Simulation summary

C2H3ClCuN (space group No. 62); r2SCAN+rVV10; gap slope with pressure -75.9 meV/GPa; calculated gap slope with log volume 1.26 eV; calculated least direct gap slope with log volume 0.31 eV; hydrostatic bulk modulus 16.5 GPa
Ba3MgIrO6 (space group R-3c); DFT-r2SCAN; energy above hull 0.0 meV/atom; cohesive energy 5.33 eV/atom; density 7.11 g/cm³; formation energy with spin-orbit coupling -2.438 eV/atom
Au6Sn2Ge (space group No. 12); DFT-r2SCAN; states at Fermi level with spin-orbit coupling 0.36 per eV per atom
RbLiHgSe2 (space group No. 119); r2SCAN+rVV10; calculated least direct gap with spin-orbit coupling 1.06 eV
NaBa2AcSe4 (space group No. 10); r2SCAN+rVV10; electron effective mass 0.46 m_e
LaCrGeO5 (space group Pbam); r2SCAN+U; elastic constant (C11) 245 GPa; elastic constant (C12) 116 GPa; elastic constant (C13) 140 GPa; elastic constant (C22) 354 GPa; elastic constant (C23) 116 GPa; elastic constant (C33) 295 GPa
N2H4·H2O (space group P3121); r2SCAN+rVV10; electrons per atom (filled shells, O 2p) 5.1; band centre from the valence band top (filled shells, O 2p) -3.36 eV; electrons per atom (filled shells, N 2p) 3.8; band centre from the valence band top (filled shells, N 2p) -4.27 eV; electrons per atom (filled shells, H 1s) 0.4; band centre from the valence band top (filled shells, H 1s) -6.17 eV
SrP5 (space group No. 62); DFT-r2SCAN; sunlight absorbed by an opaque piece 63 %; daylight through a 10 nm film 39 %; width of hyperbolic range 0.45 eV; mean interband ε2 from 800 to 2500 nm 7.9
Mn4GaSe8 (space group No. 216); DFT-r2SCAN; bulk modulus 51 GPa
rutile TiO2; r2SCAN with independent particles and HSE06's gap; Abbe number 16.3; spread of the onset of absorption between polarisations 0.08 eV; electronic permittivity by independent particles 5.96; limiting solar efficiency of a film 500 nm thick 0.3 %; absorption coefficient at 589 nm 0.00 per μm [observed: electronic permittivity = 7.37 (rutile, weighted mean over directions)]
C9H20Br4ClN (space group I-4); r2SCAN+rVV10; electrons per atom (filled shells, C 2p) 3.0; band centre from the valence band top (filled shells, C 2p) -4.64 eV; electrons per atom (filled shells, H 1s) 0.7; band centre from the valence band top (filled shells, H 1s) -4.96 eV; electrons per atom (filled shells, N 2p) 3.1; band centre from the valence band top (filled shells, N 2p) -6.76 eV
Sr3InP3 (space group No. 62); r2SCAN+rVV10 and r2SCAN; electron Frohlich coupling 0.989; electron polaron binding 30 meV; electron polaron mass 0.46 m_e; hole Frohlich coupling 1.09; hole polaron binding 34 meV; hole polaron mass 0.59 m_e
SrAu4In (space group No. 216); DFT-r2SCAN; shear modulus 14.7 GPa; Young's modulus 41.7 GPa; Poisson ratio 0.42; density 12.9 g/cm³; hydrostatic bulk modulus 89.6 GPa; universal anisotropy index 0.58
LiMgVO4 (space group No. 63); revPBE; calculated band gap 3.44 eV [observed: band gap = 3.43 eV (powder, UV-Vis diffuse reflectance)]
antifluorite Li2O, under +2.25% shear between [001] and [110]; PET-OMat-S+D3(BJ) (machine-learned potential); energy relative to the unstrained cell 0.844 meV/atom; shear stress 1.576 GPa
PdPtSbO6 (space group No. 15); DFT-HSE06; sizes of the largest moments within atomic spheres (Pd) 0.62 μB